Calculated properties

According to r2SCAN, ordered Ba1.5Sr0.5CuSe2 (I-42m) has a volume per atom of 31.1 Å^3/atom.

At the rev-vdW-DF2 level, 2H-WS2 (P63/mmc) shows a volume per atom of 18.0 Å^3/atom. As measured, WS2 (P63/mmc) has a volume of 17.68 Å³/atom (diffraction).